With r2SCAN0, we obtain for FeSi-type RuGe (-3% uniaxial strain along [001]) (remark: doubtful) a calculated bandgap of 1.19 eV. Experiment gives unstrained RuGe (B20 cubic, P213) a band gap of 0.15 eV (ceramic, electrical resistivity).
With PBEsol, we obtain for CuGe64 (R-3m) a cell volume per atom of 22.7 Å^3/atom.